monoclinic LuRbCs2F6 (P21/c, #14) by r2SCAN => mean atomic volume 21.8 Å3/atom
cubic MoH2 (molybdenum dihydride) (Fm-3m, #225) by PBEsol (remark: doubtful) => resistivity ρ at 300 K 18.3 μΩ-cm
monoclinic Cd4Te3Se (Cm, #8) by PBEsol => mean atomic volume 32.7 Å3/atom
tetragonal TaGaZn2N4 (I-4, #82), temperature: 300, grain: 20 by PBEsol => maximum directional κ_lat at T = 300 K from the phonon BTE with PBEsol force constants 43.41 W/m-K, lattice thermal conductivity along the least conductive direction at 300 K (BTE, PBEsol) 42.62 W/m-K, κL,max/κL,min at 300 K from the PBEsol phonon BTE 1.02, PBEsol-BTE mean phonon thermal conductivity at 300 K neglecting phonon-isotope scattering 46.05 W/m-K, mean frequency-normalised phonon broadening at 300 K from Boltzmann transport with the PBEsol functional 0.5 %, phonon mean free path at 50% cumulative lattice thermal conductivity at 300 K (BTE, PBEsol) 194.0 nm
Zn2GeSiSb4 (I-4) by r2SCAN+rVV10 => theoretical electronic band gap 0.38 eV
GaB3P4 (P-43m) by PBEsol (remark: doubtful: the gap is so narrow that the bands may be inverted) => me* 0.22 m₀
RbWCl4 (P4/mmm) by r2SCAN+U+rVV10 => ρ 3.60 g/cm3
monoclinic CsCrCl3 (cesium trichlorochromate(II)) (Cc, #9), transition: Néel by r2SCAN+U fit to orders, Monte Carlo => T_N (fit to magnetic configurations) 120 K [lab value: CsCrCl3 (phase not stated): Néel temperature 16 K (neutron diffraction)]
zinc-blende aluminum monophosphide (F-43m, #216), -1.6% biaxial strain in the (110) plane by PBEsol => lowest zone-center optical phonon frequency (negative if imaginary) 442.9 cm^-1, κl,avg (300 K) 84.80 W/m-K, orientation-averaged phonon thermal conductivity at 300 K for isotopically pure material 84.80 W/m-K [lab value: unstrained AlP (zincblende, F-43m): thermal conductivity 0.9 W/(cm K), or 90 W/(m K)]
tetragonal MgCdTe2 (P-4m2, #115) by r2SCAN => hole conductivity effective mass (directional harmonic mean) 0.336 m₀
rock-salt tin monotelluride by LDA => mean atomic volume 30.0 Å3/atom [lab value: volume 31.45 Å³/atom (diffraction)]
trigonal CaZnOS (calcium zinc oxysulfide) (P3m1, #156) by r2SCANh => total magnetic moment per atom 0.00 μB/atom
ScZnAlO4 (R3m) by rigid-ion Morse (force field) => lowest zone-center optical phonon frequency (negative if imaginary) 129.9 cm^-1
trigonal AlSrSiH (P3m1, #156), -0.75% biaxial strain in the (0001) plane by r2SCAN => mean atomic volume 18.9 Å3/atom
delta′-niobium(III) nitride (P63/mmc, #194), -0.8% biaxial strain in the (0001) plane by PBEsol => lowest zone-center optical phonon frequency (negative if imaginary) 183.3 cm^-1
HgWF6 (R-3) by HSE06 under pressure (with r2SCAN's cells and pressures) => derivative of the minimum direct HSE06 bandgap with respect to ln V 1.58 eV
cubic dirubidium hexafluoromanganate by r2SCAN+U+rVV10 (remark: the magnetic order is undecided) => total magnetic moment per atom 0.33 μB/atom
tetragonal Ga2InP3 (I-4m2, #119) by PBE => mean atomic volume 22.9 Å3/atom
layered caesium antimony iodide by r2SCAN+rVV10 => ρ 4.69 g/cm3, energy above the convex hull of competing phases -46 meV atom⁻¹, cohesive energy (E_coh) 2.53 eV/atom
trigonal ZrAlTe (P-3m1, #164) by r2SCAN+rVV10 => total magnetic moment per atom 0.00 μB/atom
wolframite-type GaTaO4 (P2/c) by r2SCAN => ρ 8.22 g/cm3, energy above the convex hull of competing phases -15 meV atom⁻¹, cohesive energy (E_coh) 6.38 eV/atom
Li6NiZn2Si3 (Imm2) by r2SCAN, from the optical spectrum => plasma frequency of the conduction electrons 4.69 eV
monoclinic Pb5Hg7Pd2Rh4 (Cm, #8) by r2SCAN+rVV10 => mean atomic volume 21.1 Å3/atom
ZnMnCl4 (Fdd2) by r2SCAN+U => ρ 3.34 g/cm3, energy above the convex hull of competing phases 53 meV atom⁻¹
tetragonal Al5Os8VB4 (P4/mmm, #123) by r2SCAN => formation energy from the elements -0.40 eV/atom
cubic C (carbon) (Fd-3m, #227), -1% biaxial strain in the (001) plane by GLLB-SC => me* 0.39 m₀ [lab value: unstrained C (diamond, Fd-3m): electron mass 0.386 m_e (single crystal, conductivity, time-resolved cyclotron resonance)]
triclinic thallium antimony disulfide by r2SCAN+rVV10 => ρ 6.07 g/cm3, energy above the convex hull of competing phases -27 meV atom⁻¹, cohesive energy (E_coh) 3.24 eV/atom [lab value: density 6.1 g/cm³ (weissbergite, X-ray)]
rhombohedral Ni2HfSrSb2 (R3m, #160), +1% uniaxial strain along [1-100] by SevenNet-0 (machine-learned potential) => mean atomic volume 23.1 Å3/atom
cubic Cu2LiGe (Fm-3m, #225) by PET-OMat-S (machine-learned potential) => formation energy from the elements -0.19 eV/atom
tetragonal terbium oxide hydroxide by r2SCAN => ρ 7.49 g/cm3, energy above the convex hull of competing phases -32 meV atom⁻¹ [lab value: TbO(OH) (monoclinic, P21/m): density 6.98 g/cm³]
Pd3Cd4Ga (I4/mcm) by a learned potential, quasi-harmonic to first order, on a structure that the potential relaxed and DFT didn't => mean linear thermal expansivity at 300 K calculated with a machine-learned force field (MLFF) 15.6 ppm/K, average Grüneisen parameter at 300 K from a machine-learning potential 2.16, constant-volume temperature derivative of pressure at 300 K from a machine-learned force field 4.97 MPa/K, αa(300 K) from a machine-learned interatomic potential 12.1 ppm/K, b-axis CTE at 300 K (ML potential) 12.1 ppm/K, thermal expansion coefficient along the c axis at 300 K from a machine-learned potential 22.6 ppm/K
monoclinic Cu2BaGe2 (C2/m, #12) by r2SCAN => ρ 6.27 g/cm3, energy above the convex hull of competing phases 42 meV atom⁻¹, cohesive energy (E_coh) 3.85 eV/atom, Fermi-level density of states 0.38 per eV per atom